DFT results

formula, symmetry, case, theory, volume [Å³ per atom], measured
CsLiPbF6, P312, -, optB88-vdW, 19, -
Ga18Ca18TeSe17S27, "P3m1, No. 156", -, vdW-DF-cx, 24, -
PdPTe, "Pbcn, No. 60", -, r2SCAN+rVV10, 22, -
ordered TaZr0.5Ti0.5N2, "P3m1, No. 156", -, DFT (r2SCAN), 11, -
MoW2Se2S4, "P3m1, No. 156", -, r2SCAN+rVV10, 19, -
SnNpKBr6, "P-31c, No. 163", -, r2SCAN+U, 39, -
AlZnRbBr6, "P312, No. 149", -, r2SCAN+D3(BJ)+SOC, 32, -
IrNi2LiO6, "R3, No. 146", -, DFT (r2SCAN), 9, -
AgScSe2, P-3m1, -, DFT (r2SCAN), 22, -
Y4BaSi5O17, "P2_1/m, No. 11", -, DFT (r2SCAN), 13, -
Ga2InPdLa, "Imm2, No. 44", -, DFT-PBEsol, 21, -
β-molybdenum monoboride, -, -, DFT (r2SCAN), 10, MoB (I41/amd): volume = 10.23 Å³/atom (diffraction)
Zn3GaTi2, "R-3m, No. 166", -, hybrid DFT (HSE06), 15, -
AgNiPd6, "P4/mmm, No. 123", -0.5% uniaxial strain along [001], EAM (force field), 15, -
Heusler Co2MnSi, Fm-3m, -, r2SCAN+rVV10, 11, volume = 11.09 Å³/atom (diffraction)
chalcostibite copper antimony disulphide, -, +3% uniaxial strain along [100], PET-MAD-S 1.6 (machine-learned potential), 21, unstrained CuSbS2 (Pnma): volume = 20.69 Å³/atom (diffraction)
K2CuF4 (potassium tetrafluorocuprate(II)), "Cmce, No. 64", -, r2SCAN+U, 15, volume = 15.85 Å³/atom (diffraction)
Ni10PtFe, "C2/m, No. 12", -, DFT-PBEsol, 11, -
MgGeS3, "P2_1/c, No. 14", -, r2SCAN+rVV10, 24, -
K2TeI4Cl2, C2/m, -, r2SCAN+rVV10, 37, -
Al2GaAs3, "P3m1, No. 156", +2.4% biaxial strain in the (0001) plane, DFT (r2SCAN), 24, -
PrCrO3 (praseodymium orthochromite), "R-3c, No. 167", -, DFT-PBEsol, 11, PrCrO3 (Pm-3m): volume = 11.77 Å³/atom (diffraction)
HfNb3Mn4, P4/mmm, -, DFT (r2SCAN), 14, -
Ca2Pt4GaSi3, P-4m2, -, DFT (r2SCAN), 18, -
C14H10CuO4, P21/c, -, r2SCAN+rVV10, 10, -
GaGdCl, "R-3m, No. 166", -, r2SCAN+rVV10, 24, -
PtMoNb6, "I4/mmm, No. 139", -, DFT (r2SCAN), 17, -
In3CaTl3I8, "R-3m, No. 166", -, r2SCAN+rVV10, 44, -
Hg·NH3, Aem2, -, r2SCAN+rVV10, 11, -
ZnTe (zinc telluride), "R-3m, No. 166", -, r2SCAN+rVV10, 28, ZnTe (F-43m): volume = 28.08 Å³/atom (diffraction)
Pd3FeBi2O8, "P-1, No. 2", -, r2SCAN+U, 13, -
SnTi2O6, "P2_1/c, No. 14", -, r2SCAN+rVV10, 11, -